| crystal | symmetry | system | measured | theory | remark | calculated band gap [eV] |
|---|---|---|---|---|---|---|
| Ba8Cu3Pd3Zn2 | P1 | - | - | HSEsol | - | 0.00 |
| monoclinic Hg3USe2F6 | C2/m | - | - | r²SCAN+rVV10 | - | 0.24 |
| ErBO<sub>3</sub> | C2/c, no. 15 | - | - | hybrid DFT (HSE06) | 4f levels left out | 7.42 |
| PbSnO<sub>3</sub> | C2/m, no. 12 | (001)-plane biaxial strain: +1.5%, cell clamped out of plane | unstrained PbSnO3 (Fd-3m): band gap 2.8 eV (powder, UV-vis diffuse reflectance) | rev-vdW-DF2 | doubtful: the k-points may have missed a band edge, or a crossing of bands | 1.86 |
| Sc<sub>3</sub>Ag<sub>3</sub>MnSe<sub>8</sub> | R-3m, no. 166 | - | - | DFT (r2SCAN) | - | 0.00 |
| CoAl<sub>2</sub> | P4/mmm, no. 123 | - | - | DFT (PBEsol) | - | 0.00 |
| CuCrO4 | C2/c | - | - | hybrid DFT (HSE06) | - | 2.82 |
| ZrW<sub>2</sub>O<sub>8</sub> | P2<sub>1</sub>3, no. 198 | r2SCAN-optimized structure | band gap 4.0 eV (powder) | PBEsol with its own U and V | - | 4.43 |
| Ba<sub>2</sub>YCoO<sub>5</sub> | P2<sub>1</sub>, no. 4 | - | - | hybrid DFT (HSE06) | - | 3.35 |
| La<sub>1.5</sub>Y<sub>0.5</sub>O<sub>3</sub> | Ia-3, no. 206 | random solid solution | - | hybrid DFT (HSE06) | - | 5.00 |
| monoclinic ordered Rb0.5Li0.5NO3 | C2/c | - | - | hybrid DFT (HSE06) | - | 5.33 |
| In<sub>5</sub>SnSb<sub>3</sub>Te | P1, no. 1 | - | - | r²SCAN+rVV10 | - | 0.08 |